Simulation summary

Calculations on La2SnSi2 (space group P4/mbm) with HSE06 hybrid DFT yield a theoretical band gap of 0.0 eV.
Calculations on FeZrBr7 (space group Pc) with HSE06 hybrid DFT yield a theoretical band gap of 2.7 eV.
With r2SCAN meta-GGA, we obtain for the (001) surface of Ti5Ru6Sb (space group Immm) (19.6 Å film) a theoretical band gap of 0.0 eV.
With r2SCAN+rVV10, we obtain for TcCCl7 (space group P-1) a theoretical band gap of 1.6 eV.
With HSE06 hybrid DFT, we obtain for WBr2Cl2 (space group C2/m) a theoretical band gap of 1.1 eV.
With HSE06 hybrid DFT, we obtain for KSmTe2 (space group R-3m) (remark: 4f levels left out) a theoretical band gap of 1.9 eV.
With r2SCAN+rVV10, we obtain for Cs3AcBi2O6 (space group P-3m1) a theoretical band gap of 3.2 eV.
Calculations on Ga2CrTeO8 (space group Cmmm) (-2.4% biaxial strain in the (001) plane) with HSE06 hybrid DFT yield a theoretical band gap of 2.2 eV.
Calculations on RbY(SeO3)2 (space group Pnma) with HSE06 hybrid DFT yield a theoretical band gap of 5.7 eV.
Calculations on hafnium diselenide (space group R-3m) (P = 0.5 GPa) with HSE06+D3(BJ) yield a theoretical band gap of 1.0 eV. Measurements on HfSe2 (1T octahedral layered, P-3m1) at ambient pressure find a band gap of 1.13 eV.
Calculations on C16H17ClN4OS (space group P-1) with HSE06 hybrid DFT yield a theoretical band gap of 3.9 eV.
With r2SCAN meta-GGA, we obtain for RaTi2Sb2 (space group I4/mmm) a theoretical band gap of 0.0 eV.
With GW (G0W0 from r2SCAN), we obtain for double perovskite strontium yttrium tantalate a theoretical band gap of 6.2 eV. In the lab, it shows a band gap of 4.7 eV (powder, diffuse reflectance).
Calculations on MnBeZn2S4 (space group I-42m) (in the unit cell of MgBeZn2S4) with HSE06 hybrid DFT yield a theoretical band gap of 3.4 eV.
Calculations on IrH7F12 (space group C2/m) with HSE06 hybrid DFT yield a theoretical band gap of 2.0 eV.
With DSH, we obtain for rhombohedral molybdenum disulphide (+3% uniaxial deformation along [0001], cell otherwise fixed) a theoretical band gap of 1.6 eV.
With HISS, we obtain for Mn2Sn (space group I4/mmm) a theoretical band gap of 0.0 eV.
Calculations on Pd2Cu13 (space group P-1) (under biaxial strain of +1.5% in the (001) plane) with HSE06 hybrid DFT yield a theoretical band gap of 0.0 eV.
With B1WC, we obtain for In6MoO12 (space group R-3) a theoretical band gap of 3.5 eV.
With HSE06 hybrid DFT, we obtain for K2In3 (space group I4/mmm) a theoretical band gap of 0.5 eV.
With HSE06 hybrid DFT, we obtain for SC16 gallium arsenide (space group Pa-3) ((001) biaxial strain, ε∥ = +2.4%, ε⊥ = 0) a theoretical band gap of 0.0 eV. In experiments on unstrained GaAs (F-43m), the band gap is 1.35 eV (direct).
With HSE06 hybrid DFT, we obtain for Tl2InBr5 (space group I4mm) a theoretical band gap of 3.5 eV.
With HSE06 hybrid DFT, we obtain for Sc6SnS4 (space group Cmcm) a theoretical band gap of 0.0 eV.
Calculations on tetragonal cerium niobate with HSE06 hybrid DFT yield a theoretical band gap of 3.2 eV. Measurements on CeNbO4 (monoclinic fergusonite, C2/c) find a band gap of 3.25 eV (powder, 300 K, diffuse reflectance).